First-principles data

Crystal	Space group	Method	Result	experiment
Cs2LiBS3	Pc	DFT (PBE)	calculated E_g^dir 2.53 eV	-
Ba2ThSnO6	C2/m	r²SCAN+rVV10	calculated E_g^dir 5.20 eV	-
Ge2(OH)Br·H2O	Cm	HSE06 hybrid DFT	calculated E_g^dir 0.73 eV	-
CZGeSe	I-4	HSE06 hybrid DFT	calculated E_g^dir 1.09 eV	band gap = 1.38 eV (powder, diffuse reflectance)
K2Ca2NF3	R-3m	HSE06 hybrid DFT	calculated E_g^dir 2.50 eV	-
chalcopyrite CuBSe2	-	HSEsol	calculated E_g^dir 2.26 eV; mass per unit volume 5.85 g/cc; energy relative to the most stable decomposition products -36 meV atom⁻¹	-
thallium antimony disulfide	P2_1	r2SCAN meta-GGA	calculated E_g^dir 1.64 eV	TlSbS2 (P-1): smallest direct gap = 1.69 eV (300 K, reflectivity)
PbGe2O6	P312	HSE06 hybrid DFT	calculated E_g^dir 1.26 eV	-
NiFe2TiO6	Imma	r²SCAN+U	calculated E_g^dir 1.92 eV	-
InCrS3	R3c	HSE06 hybrid DFT	calculated E_g^dir 1.74 eV	-
Ba2SbCl	Fm-3m	HSE06 hybrid DFT	calculated E_g^dir 2.16 eV	-
Ni5F12	Cmmm	r²SCAN+U	calculated E_g^dir 0.74 eV	-